First-principles data

| crystal | symmetry | case | observed | theory | remark | result |
|---|---|---|---|---|---|---|
| Lu3AlO6 | R-3 | at 600 K | - | DFT (r2SCAN) | - | intragranular κ_lat along the a axis (grain size 100 nm) 3.6 W/(m K); b-axis κph within one 100 nm crystallite 3.6 W/(m K); intragrain lattice thermal conductivity along c for a grain size of 100 nm 3.1 W/(m K) |
| Ca2Ag3F8 | #12 | - | - | DFT (r2SCAN) | - | volume magnetization μ0M 0.065 T; Fermi-level spin polarization -100 % |
| Hf3Pd12Cu | #123 | - | - | DFT (r2SCAN) | - | R at λ = 450 nm 62 %; R at λ = 550 nm 59 %; R at λ = 633 nm 54 %; R at λ = 650 nm 53 % |
| C2/c LuNbO4(010) on P42/nmc HfO2(001) | - | - | - | r²SCAN+rVV10 with HSE06 band edges | - | valence band offset ΔEv (positive if lower in the substrate) 0.194 eV; conduction band offset ΔEc (positive if lower in the substrate) -0.907 eV |
| Pd3Zn7 | #12 | - | - | DFT (r2SCAN) | - | closest Pd–Zn contact distance 2.60 Å |
| CaLaPt2 | Amm2 | - | - | DFT (r2SCAN) | - | Fermi-level DOS including spin-orbit effects 0.52 per eV per atom; spin-orbit-corrected cohesive energy E_coh 5.15 eV per atom |
| In4AlGaN6 | #6 | +2% uniaxial strain along [100], other dimensions held | - | DFT-PBEsol | - | frequency of the lowest Γ-point optical mode (negative values denote imaginary frequencies) 78.02 cm^-1 |
| BaSnI4 | #13 | - | - | hybrid DFT (HSE06) | - | average volume per atom 45.2 A^3/atom |
| HfNi7 | #187 | - | - | WC | - | density of electronic states g(E) within roughly 0.2 eV on either side of the Fermi level 1.597 states/eV per atom; spin polarization ratio near the Fermi energy -38.41 %; maximum local spin moment 0.297 Bohr magnetons |
| YCo2In | #51 | - | - | DFT-PBEsol | - | density of electronic states g(E) within roughly 0.4 eV on either side of the Fermi level 1.174 states/eV per atom; spin polarization ratio near the Fermi energy -48.71 %; maximum local spin moment 1.367 Bohr magnetons |
| BaLaMgRuO6 | #216 | gap: HSE06, wavelength: 390, period: 100, width: 30, height: 150 | - | r²SCAN with the gap of HSE06, with independent particles | - | refractive index n of the film at 390 nm 2.55; imaginary part of the film's refractive index at 390 nm 0.60 |
| SrAg5(10-10) surface | #191 | Ag-terminated, with 2 Ag beneath | - | DFT (r2SCAN) | - | work function φ 4.13 eV |
| Mg5AgGa4 | #123 | - | - | DFT (r2SCAN) | - | R at λ = 450 nm 72 %; R at λ = 550 nm 83 %; R at λ = 633 nm 88 %; R at λ = 650 nm 89 % |
| LaI3(021) surface | #63 | I-terminated, with La beneath | - | r²SCAN+rVV10 | - | surface energy σ 0.19 J/m^2 |
| Cu2PdGe | #119 | - | - | DFT (r2SCAN) | - | Ge 4p electron count per atom (filled states) 3.1; centre of gravity of the occupied Ge 4p states with respect to the Fermi energy -4.27 eV |
| Ga2GeSe | #122 | - | - | HSEsol | - | calculated minimum direct band gap 1.23 eV; calculated Eg (with SOC) 1.12 eV; density ρ 5.20 g/cc; ΔE vs. competing phases 1 meV/atom |
| CrPd5Se | P4/mmm | - | - | r²SCAN with spin–orbit coupling | - | magnetocrystalline anisotropy constant 0.86 MJ/m³; MCA energy 0.60 meV per magnetic atom |
| Sc8P3NS3 | #166 | - | - | DFT (r2SCAN) | - | reflectance dip wavelength 610 nm; reflectance R(λ_dip) 24 % |
| Rb2UPu2S6 | #12 | - | - | hybrid DFT (HSE06) | - | calculated minimum direct band gap 2.40 eV |
| SrAg2Al2 | #139 | - | - | DFT (r2SCAN) | - | absorption cross section per unit volume of a small sphere in water from 400 to 700 nm 26 μm²/μm³; absorption cross section per unit volume of a small sphere in water from 700 to 1350 nm 4.4 μm²/μm³ |
| CsBe2UCl8 | #148 | - | - | r²SCAN+U | - | mean Bader basin volume V_Bader of Cs 38.9 Å³; mean Bader basin volume V_Bader of Be 1.8 Å³; mean Bader basin volume V_Bader of U 22.1 Å³; mean Bader basin volume V_Bader of Cl 33.1 Å³ |
| RhPd3Pt2 | #123 | - | - | DFT (r2SCAN) | - | avg. spin mag. moment per Rh (own + induced) 1.14 Bohr magnetons |
| HoErO2Se | P21/m | - | - | r²SCAN shifted to the HSE06 gap | - | long-wavelength refractive index 2.22; electronic part of the relative permittivity (εel) 4.91; index of refraction at 589 nm 2.29; long-wavelength Δn 0.132; 589 nm birefringence 0.162; Vd 21 |
| Zr6Zn5Sn | #71 | - | - | DFT (r2SCAN) | - | E_f -0.33 eV per atom |
| GeSiSe4 | Aea2 | - | - | r²SCAN+rVV10 | - | density ρ 4.29 g/cc; ΔE vs. competing phases 4 meV/atom; cohesion energy 3.68 eV per atom |
| Ba2GdInSe5 | #36 | - | - | DFT (r2SCAN) | in its own antiferromagnetic order | total magnetic moment per atom 0.00 μB/atom |
| BaCuAs | P-6m2 | - | - | r²SCAN+rVV10 | - | 11 component of the elastic stiffness tensor in Voigt notation 125 GPa; 12 component of the elastic stiffness tensor in Voigt notation 37.7 GPa; 13 component of the elastic stiffness tensor in Voigt notation 27.1 GPa; 33 component of the elastic stiffness tensor in Voigt notation 108 GPa; 44 component of the elastic stiffness tensor in Voigt notation 32.9 GPa |
| Zr3Ir | #133 | - | Zr3Ir (I-42m): volume 20.59 Å³/atom (diffraction) | a learned potential, on a structure that the potential relaxed and DFT didn't | - | volume of the MLFF-optimized structure without DFT optimization 20.37 A^3/atom; MLIP formation energy (MLIP-relaxed structure, no DFT relaxation) -0.531 eV per atom; ML-potential decomposition energy (negative if stable, structure relaxed by the potential and not by DFT) -9 meV/atom |
| Ba2PtInO6 | #225 | - | - | DFT (r2SCAN) | - | imaginary dielectric function ε2 (interband only) at 0.5 eV 2.2; imaginary dielectric function ε2 (interband only) at 0.75 eV 0.41; imaginary dielectric function ε2 (interband only) at 1 eV 0.36; imaginary dielectric function ε2 (interband only) at 1.25 eV 0.57; imaginary dielectric function ε2 (interband only) at 1.5 eV 1.1; imaginary dielectric function ε2 (interband only) at 2 eV 2.0 |
| C7H7MnN7O | #9 | - | - | r²SCAN+rVV10 | - | 46 component of the elastic stiffness tensor in Voigt notation -1.6 GPa |
| W3Cr | Fm-3m | (221) surface | - | DFT (r2SCAN) | - | surface energy σ 3.58 J/m^2 |
| KVOCl4 | #5 | - | - | r²SCAN+rVV10 | - | splitting of the top two valence bands 0.12 eV |